DFT results

crystal, symmetry, system, method, remark, result, observed
cubic Rb2PdI6, -, -, GGA-PBE, -, density 4.56 g/cm³; energy above competing phases 17 meV/atom; cohesive energy 2.22 eV/atom; states at Fermi level 0.14 per eV per atom, -
Ba5Nb8O18, "P4/mmm, No. 123", -, "r2SCAN, for the best-conducting or the mean polarisation", above a zero of ε1 at 1.52 eV that is too damped to count, energy of the lowest plasmon for the best-conducting or the mean polarisation 13.46 eV, -
HgSnTeO6, "P42nm, No. 102", -, r2SCAN+rVV10, -, net moment 0.00 μB per atom, -
GdCu2NiO6, "P-1, No. 2", -, r²SCAN, -, density 5.63 g/cm³; energy above competing phases 185 meV/atom; cohesive energy 4.74 eV/atom, -
InAl2P2As, "I-4m2, No. 119", -, GGA-PBEsol, -, lowest optical phonon at the zone centre (negative if imaginary) 78.48 cm⁻¹; mean lattice thermal conductivity at 300 K 25.06 W/(m K); lattice thermal conductivity across the c axis at 300 K 29.14 W/(m K); mean lattice thermal conductivity at 300 K with a single isotope of each element 25.12 W/(m K), -
Li2CN2, "I4/mmm, No. 139", -1.5% (001) biaxial strain, LDA, -, volume 10.8 Å³ per atom, unstrained Li2CN2 (I4/mmm): volume = 11.78 Å³/atom (diffraction)
Pt3Tl4Bi2, "I4/mcm, No. 140", -, r²SCAN, -, net moment 0.00 μB per atom, -
Si5As3H, P21/m, -, r2SCAN+rVV10, -, density 3.19 g/cm³; cohesive energy 3.98 eV/atom, -
VTe2, -, "sheet, parallel-stacked bilayer, Te on top of Te", rev-vdW-DF2, -, largest spin moment on one atom 0.970 μB, -
LiMn2AsO6, "R3, No. 146", -, r2SCAN+U, -, volume 10.0 Å³ per atom, -
NaBaFe4As4, "Cmmm, No. 65", -, r²SCAN, -, density 5.50 g/cm³; energy above competing phases -13 meV/atom; cohesive energy 3.82 eV/atom; states at Fermi level 0.44 per eV per atom, -
B-Ta2O5, -, spin polarization neglected, r2SCAN+U, -, density 8.75 g/cm³, Ta2O5 (phase not stated): density = 8.2 g/cm³ (printed as specific gravity)
BaCuSi, "P213, No. 198", -, r²SCAN, -, ratio of the second-greatest to the greatest of the three principal plasma energies 1, -
SrCuScSe3, Cmcm, -, HSE06, -, net moment 0.00 μB per atom, -
ZrSn2S6, C2/m, "sheet, 1 layer", r2SCAN+D3(BJ), -, cleavage energy 0.29 J/m², -
In2GaN3, "P-3m1, No. 164", +2% (0001) biaxial strain, GGA-PBEsol, -, transverse speed of sound in a polycrystal 2.704 km/s; elastic Debye temperature 397.1 K, -
LiTaO3, R-3c, -, HSE06, -, computed least direct gap 4.90 eV; density 7.41 g/cm³; energy above competing phases 15 meV/atom, "LiTaO3 (R3c): smallest direct gap = 4.9 eV (298 K), density = 7450 kg/m³ (single crystal, trigonal 3m)"
cubic Laves phase SrIr2, -, +1.5% (001) biaxial strain, PET-MAD-S 1.6 (machine-learned potential), -, volume 19.3 Å³ per atom, -
As2O3, "P1, No. 1", -, r2SCAN+D4, -, volume 16.7 Å³ per atom, "As2O3 (P21/c): volume = 16.34 Å³/atom (298 K, diffraction)"
KGa3, "I-4m2, No. 119", -, DD-RSH-CAM with spin-orbit coupling, -, computed band gap 0.38 eV, -
GeSi4C5, "I-4m2, No. 119", "neutral C interstitial, periodic cell with 50 atoms", GGA-PBE, "doubtful: the moment doesn't fit the electron count, so bands are partly filled on this k-mesh", net spin moment of the cell 1.871 μB; largest spin moment on one atom 0.219 μB, -
hexagonal close-packed Lu, -, external pressure of 2 GPa, GGA-PBE, -, lowest optical phonon at the zone centre (negative if imaginary) 71.62 cm⁻¹, -
LuCd2InS4, P-3m1, -, "a calculation of effective masses (r2SCAN on HSE06's structure, without spin-orbit coupling)", -, "hole mass in the lightest direction 0.67 mₑ; hole mass in the heaviest direction 1.35 mₑ; holes' distance to the next band at their edge 1.10 eV; electrons' least distance to the next band, among the states near their edge 1.61 eV; least vertical distance from the holes' band to the next, near its edge, in r2SCAN 0.81 eV", -
OICl, "R-3, No. 148", "N dopant on an O site, 1/12 substitution", LAK, doubtful: it includes the strain energy of another functional's geometry, substitution energy 3.69 eV, -
Mo3O8Cl2, "P1, No. 1", -, r2SCAN+rVV10, -, density 3.87 g/cm³; energy above competing phases 34 meV/atom; cohesive energy 5.23 eV/atom, -
CrSeI, "Pmmn, No. 59", -, HSE06, -, computed band gap 0.88 eV, -
CaSnAsBr3, "P3m1, No. 156", -, r2SCAN+rVV10, -, net moment 0.00 μB per atom, -
zinc-blende GaSb, "F-43m, No. 216", -3.6% (001) biaxial strain, AM05, -, computed smallest direct gap 0.157 eV, unstrained GaSb (F-43m): band gap = 0.68 eV (300 K)
CaF2, Fm-3m, +1% uniaxial strain along [001], HSE06@PBE, -, computed band gap 9.43 eV, unstrained CaF2 (Fm-3m): band gap = 12.0 eV (298 K)
Rb3Lu2(AsO4)3, "C2, No. 5", -, r²SCAN, -, density 5.56 g/cm³; cohesive energy 4.97 eV/atom, -
Rb2SiO3, Cmcm, -, r2SCAN+rVV10, -, energy of formation -2.52 eV per atom, Rb2SiO3 (phase not stated): formation enthalpy = -365.1 kcal/mol (298 K)
Li2Zn2TlP3, "Imm2, No. 44", -, r²SCAN, -, density 4.99 g/cm³; cohesive energy 2.70 eV/atom, -